Pt2Ni in I4/mmm
functional: r²SCAN
permittivity at 633 nm (ε1): -16
permittivity at 633 nm (ε2): 25

VCu3TeS3 in R3m, at 600 K
functional: r²SCAN
lattice thermal conductivity (a): 3.4 W/(m K)
lattice thermal conductivity (b): 3.4 W/(m K)
lattice thermal conductivity (c): 3.6 W/(m K)

SnCu5 in C2
functional: r²SCAN
bulk modulus: 138 GPa

Hf2Ge in I4/mcm
functional: the Boltzmann equation for a metal (on r2SCAN's electron-phonon coupling, with PBEsol's spin-orbit correction)
mean free path of electrons at 300 K in r2SCAN, with any correction for spin-orbit coupling: 9.3 nm
phonon-limited resistivity at 300 K in r2SCAN, with any correction for spin-orbit coupling: 24.00 μΩ cm
resistivity at 300 K of a square wire 8 nm wide in r2SCAN, with any correction for spin-orbit coupling: 21.1 μΩ cm
Drude lifetime of the electrons at 300 K in r2SCAN, with any correction for spin-orbit coupling: 14.6 fs
ratio of the highest to the lowest resistivity by direction in r2SCAN, with any correction for spin-orbit coupling: 2.57
phonon-limited resistivity at 300 K along the best direction in r2SCAN, with any correction for spin-orbit coupling: 14.22 μΩ cm

bixbyite La2O3, free carriers (electrons)
functional: HSE06 + SOC
Seebeck coefficient at 600 K (doping 1e+18 per cm³): -520 μV/K
Seebeck coefficient at 600 K (doping 1e+19 per cm³): -324 μV/K
Seebeck coefficient at 600 K (doping 1e+20 per cm³): -145 μV/K

KHPO3F in P2_1
functional: r²SCAN
bulk modulus: 22 GPa

C30H44S4 in P-1
functional: r2SCAN+rVV10 shifted to the HSE06 gap
refractive index at long wavelengths: 1.79
electronic permittivity: 3.21
refractive index at 589 nm: 1.86
birefringence at long wavelengths: 0.302
birefringence at 589 nm: 0.395
Abbe number: 14

CeLi2P2 in P-3m1, at 300 K
functional: r²SCAN
lattice thermal conductivity: 9.6 W/(m K)
isotopically pure lattice thermal conductivity: 9.7 W/(m K)
lattice thermal conductivity in 100 nm grains: 5.3 W/(m K)
lattice thermal diffusivity: 5.2 mm²/s
isochoric heat capacity: 1.84 MJ/(m³ K)
heat capacity weighted anharmonic linewidth percent of frequency: 1.2

GaCu2AgO4 in I-42m
functional: r²SCAN
largest spin moment on one atom: 0.672 μB

RhZrTi2 in P4/mmm
functional: vdW-DF3-opt2
lowest optical phonon at the zone centre (negative if imaginary): 127.5 cm⁻¹

Ag2HgSiSe2S2 in C2
functional: r²SCAN
energy above hull: 37 meV/atom
cohesive energy: 3.10 eV/atom
density: 5.79 g/cm³
formation energy with spin-orbit coupling: -0.367 eV/atom

Sb2S2Se in R-3m, -0.75% biaxial strain in the (0001) plane
functional: r2SCAN+D3(BJ)
mean in-plane stress, positive in tension: -0.816 GPa

rutile MgF2, scandium-on-magnesium substitution
functional: r2SCAN with HSE06 band edges
zero phonon line (hole capture at charge 0): 7.72 eV

GeAsSe in Pnna
functional: AMSET without the carriers' screening of phonons (r2SCAN's bands fitted to HSE06's, with spin-orbit coupling)
mobility of holes at 600 K by AMSET: 4 cm²/(V s)
peak power factor with holes at 600 K by AMSET: 8.1 μW/(cm K²)
Seebeck coefficient with 10¹⁹ holes per cm³ at 600 K by AMSET: 545 μV/K
peak figure of merit with holes at 600 K for an assumed lattice: 0.42
mobility of holes at 600 K by AMSET along the second-best axis: 4 cm²/(V s)
rate at which polar phonons scatter holes in the pure crystal at 600 K: 170.6 per ps

C2H5CuINS in P31c
functional: r2SCAN+rVV10
mean Bader charge (N): -1.29 e
mean Bader charge (H): 0.23 e
mean Bader charge (Cu): 0.47 e
mean Bader charge (C): 0.19 e
mean Bader charge (S): -0.13 e
mean Bader charge (I): -0.56 e

Mo
functional: vdW-DF-cx
volume: 15.4 Å³/atom
measured: volume = 15.58 Å³/atom (diffraction)